First-principles data

According to r²SCAN, Hf4ON in P21/c has a N(E_F) of 0.43 per eV per atom.

According to r²SCAN, VAuAl in P4/nmm has an intraband plasma frequency of 4.03 eV, a root-mean-square Fermi velocity of 4.53 ×10⁵ m/s, a ρ·λ of 15.7 ×10⁻¹⁶ Ω m², a smallest principal plasma frequency of 1.51 eV, an ω_p,max of 4.82 eV and a ρλ product along the best axis of 11.2 ×10⁻¹⁶ Ω m².

According to r²SCAN, Au4 Pd1 Sn1 in C2/m has a N(E_F) of 0.32 per eV per atom.

At the MACE-MPA-0 (machine-learned potential) level, Pb4 Si3 Sn1 in Amm2 shows an atomic volume of 32.1 Å³ per atom.

According to HSE06, a N-on-O substitution (N_O) in Dy2 O1 S2 in Pnma (remark: 4f levels left out) has an acceptor ionization energy (1−/0) of 0.68 eV and a (1−/0) level's depth below the conduction band minimum of 2.45 eV.

At the HSE06 level, Ag3 Al4 In2 Li3 Se12 in I-4 shows a calculated E_gap of 2.57 eV.

At the r²SCAN+rVV10 level, Bi3 Sr1 in Pm-3m shows an electric field gradient V_zz at Sr of 0.00 ×10²¹ V/m², an electric field gradient V_zz at Bi of 55.5 ×10²¹ V/m², a η_Q(Bi) of 0.00, a Bi NQCC (absolute value) of 567 MHz and a maximum bismuth nuclear quadrupole resonance (NQR) frequency of 94.4 MHz.

At the r²SCAN+rVV10 level, K4 La1 Te8 Y3 in R-3m shows a 5s orbital population per Te atom (occupied states) of 1.7, a centre of gravity of the occupied Te 5s states with respect to the top of the valence band of -9.99 eV, a 5p orbital population per Te atom (occupied states) of 4.8 and a centre of gravity of the occupied Te 5p states with respect to the top of the valence band of -1.58 eV.

At the HSEsol level, Eu3 S9 Sb4 in Pnma shows a unit cell dimension a of 16.323 Å, a b-axis lattice constant of 3.922 Å and a cell parameter along the c axis of 23.747 Å. As measured, it has a = 16.495, b = 4.031, c = 23.843 Å (diffraction, on the paper's own axes).

According to r²SCAN, LaScP in P4/nmm has an intraband plasma frequency of 2.16 eV, a root-mean-square Fermi velocity of 3.35 ×10⁵ m/s, a ρ·λ of 38.8 ×10⁻¹⁶ Ω m², a smallest principal plasma frequency of 1.89 eV, an ω_p,max of 2.28 eV and a ρλ product along the best axis of 35.0 ×10⁻¹⁶ Ω m².

According to r²SCAN + SOC, holes in Ag2In2SiSe6 in Cc (remark: The undoped crystal's own electrons and holes change the coefficient by 10 μV/K or more up to 10¹⁸ per cm³ at 900 K, and the second set's often at heavier doping and lower temperature too. Those values hang on the gap, and on giving electrons and holes the same relaxation time. r2SCAN usually makes a gap too narrow. HSE06 gives these bands a gap of 1.41 eV) has a Seebeck coefficient (1e+18 cm⁻³ doping, 900 K) of 301 μV K⁻¹, a Seebeck coefficient (1e+19 cm⁻³ doping, 900 K) of 513 μV K⁻¹, a Seebeck coefficient (1e+20 cm⁻³ doping, 900 K) of 326 μV K⁻¹ and a Seebeck coefficient (1e+21 cm⁻³ doping, 900 K) of 154 μV K⁻¹.

At the r²SCAN level, H5 Rb2 Ti1 in P4/mmm shows an E_form of -0.22 eV atom⁻¹.

According to r²SCAN+rVV10, Na3PTe4 in I-43m has a real part of the dielectric constant at a wavelength of 633 nm of 11 and an ε″(633 nm) of 2.0.

At the rVV10 level, the (100) surface of Ir2 Sn1 U2 in P4/mbm (slab thickness = 11.4 Å) shows a surface energy σ of 1.82 J/m².

At the r²SCAN+rVV10 with HSE06 band edges level, a N-on-S substitution (N_S) in Cd1 Mg2 S2 Se1 in Cmc21 shows a ZPL (e⁻ capture at q = 0) of 2.57 eV, a structural relaxation energy after a defect of charge 0 captures an electron of 0.50 eV, an average phonon energy for electron capture in charge state 0 of 37 meV, a lower-bound estimate of the Huang–Rhys parameter S for electron trapping in charge state 0 of 13.6, a classical CC-diagram barrier to nonradiative electron trapping by a defect of charge 0 of 2.10 eV and a PL peak position for radiative electron capture by the 0 charge state of 2.06 eV.

According to r²SCAN+rVV10, Ga7 In1 Sb8 in F-43m (remark: without LO-TO splitting) has a highest phonon wavenumber at q = 0 (without LO–TO splitting) of 221 cm⁻¹.